{"formula": "Cr3Os (A15, Pm-3n, Z = 2)", "source": "experimental", "volume of the conventional unit cell": "103.8 Å³, or 12.97 Å³ per atom"}
{"formula": "Pr(OH)3 (P63/m, Z = 2, single crystal, single-crystal XRD)", "source": "experimental", "volume of the conventional unit cell": "136 Å³, or 9.72 Å³ per atom"}
{"formula": "CoF3 (R-3c, hexagonal axes, Z = 6)", "source": "experimental", "volume of the conventional unit cell": "296 Å³, or 12.33 Å³ per atom"}
{"formula": "Ag2ZnSnS4 (pirquitasite, I-4, Z = 2, natural mineral)", "source": "experimental", "volume of the conventional unit cell": "362.5 Å³, or 22.66 Å³ per atom"}
{"formula": "ThIr2 (Fd-3m, 24 atoms per cell, diffraction)", "source": "experimental", "volume of the conventional unit cell": "446.3 Å³, or 18.60 Å³ per atom"}
{"formula": "LiC3ON7H4 (P-1, Z = 2, 150 K, diffraction)", "source": "experimental", "volume of the conventional unit cell": "318.7 Å³, or 9.96 Å³ per atom"}
{"formula": "TbAu2Si2 (ThCr2Si2 type, I4/mmm, 10 atoms per cell, X-ray powder diffraction)", "source": "experimental", "volume of the conventional unit cell": "181.8 Å³, or 18.18 Å³ per atom"}
{"formula": "K4CoMo4O15 (P-3, 48 atoms per cell, 298 K, diffraction)", "source": "experimental", "volume of the conventional unit cell": "745.5 Å³, or 15.53 Å³ per atom"}
{"formula": "C6H6CuNO5 (P-1, Z = 2, 293 K, diffraction)", "source": "experimental", "volume of the conventional unit cell": "359.1 Å³, or 9.45 Å³ per atom"}
{"formula": "K2MoS4 (Pnma, Z = 4, 153 K, diffraction)", "source": "experimental", "volume of the conventional unit cell": "770.5 Å³, or 27.52 Å³ per atom"}
{"formula": "PbF2 (CaF2 type (C1), Fm-3m, 12 atoms per cell, phase stable above 200 C)", "source": "experimental", "volume of the conventional unit cell": "208.5 Å³, or 17.38 Å³ per atom"}
{"formula": "Sr3SnO (cubic antiperovskite, Pm-3m, Z = 1, single crystal, literature diffraction value)", "source": "experimental", "volume of the conventional unit cell": "135.7 Å³, or 27.15 Å³ per atom"}